Simulation summary

According to r2SCAN+rVV10, orthorhombic K3TlAs2 (#72) has a calculated band gap of 0.68 eV.
At the HSE level, tetragonal LaIr2SnSi (#107) shows a calculated band gap of 0.00 eV.
As measured, Sr2SnO4 (Cmce) has an optical gap of 4.6 eV (roughly, at an unstated temperature, by optical absorption). At the r2SCAN+D3(BJ) level, orthorhombic Sr2SnO4 (#64) shows a calculated band gap of 3.76 eV.
At the HSE level, Rb3BaAc2O6 (C2/m) shows a calculated band gap of 0.14 eV.
According to HSE, hexagonal CeNiBiH2 (#194) has a calculated band gap of 0.00 eV.
At the HSE level, Co3Ir (Pmm2) shows a calculated band gap of 0.00 eV.
At the optB88-vdW level, orthorhombic TaPSe (#71) shows a calculated band gap of 0.00 eV.
According to r²SCAN, In4AlP2As3 (R3m) has a calculated band gap of 0.76 eV.
In experiments on GaP0.25As0.75 (alloy, F-43m), the band gap is 1.72 eV (film, photoluminescence). According to HISS, trigonal ordered GaP0.25As0.75 (#156) has a calculated band gap of 1.80 eV.
At the HSE level, monoclinic Ba6Bi3P (#14) shows a calculated band gap of 0.97 eV.
At the HSEsol+SOC level, tetragonal La2PdZnAs2O2 (#115) shows a calculated band gap of 0.00 eV.
According to r²SCAN, tetragonal Li4NpS5 (#87) has a calculated band gap of 0.98 eV.
At the HSE06+D3(BJ) level, rhombohedral In2Ga2S3Se (#160) shows a calculated band gap of 1.69 eV.
At the r2SCAN+rVV10 level, Au3SnBi2 (Cmcm) shows a calculated band gap of 0.00 eV.
According to r²SCAN, rhombohedral RbKBaSnI6 (#146) has a calculated band gap of 3.18 eV.
According to HSE, Al24TiB7N32 (P1) has a calculated band gap of 2.65 eV.
According to HSE, monoclinic LaY5N6 (#12) has a calculated band gap of 1.08 eV.
At the r²SCAN level, orthorhombic C2H2N2S (#62) (P = 8 GPa) shows a calculated band gap of 2.04 eV.
At the HISS level, the cubic HfTiMoNi(110) surface (#216) (4.4 Å slab) shows a calculated band gap of 0.00 eV.
At the r²SCAN level, orthorhombic Ca3Mg4Zn4 (#71) shows a calculated band gap of 0.00 eV.
At the WC level, monoclinic CuZnInSe3 (#8) shows a calculated band gap of 0.00 eV.
At the HSE level, rhombohedral Cs4MgAl6F24 (#166) shows a calculated band gap of 9.00 eV.
At the HSE level, monoclinic GdPuCl6 (#5) shows a calculated band gap of 3.59 eV.
According to LDA, 4H-Ge (#194) (uniaxial strain ∥ [11-20]: -1.6%) has a calculated band gap of 0.00 eV.
At the HSE level, hexagonal NbRu4Mo (#187) shows a calculated band gap of 0.00 eV.
At the HSE06+D3(BJ) level, trigonal Ti3SeTe5 (#156) (shear strain of +3% between the [1-100] and [11-20] directions) shows a calculated band gap of 0.00 eV.
At the HSE level, FrYbSe2 (R-3m) shows a calculated band gap of 1.55 eV.
According to r²SCAN, YScN2 (Fd-3m) has a calculated band gap of 0.37 eV.
According to revTPSS, rhombohedral GaAl6Sb4As3 (#160) (under biaxial strain of +3% in the (0001) plane) has a calculated band gap of 0.32 eV.
At the GGA-PBEsol level, tetragonal Pd2AgCu3 (#139) (I4/mmm ordering, 67% unlike pairs) shows a calculated band gap of 0.00 eV.
At the HSE level, rhombohedral LaGaF6 (#148) (in the LaRhF6 lattice) shows a calculated band gap of 8.98 eV.
According to GW (G0W0 from r2SCAN), cubic Cs2NaFeF6 (#225) has a calculated band gap of 6.47 eV.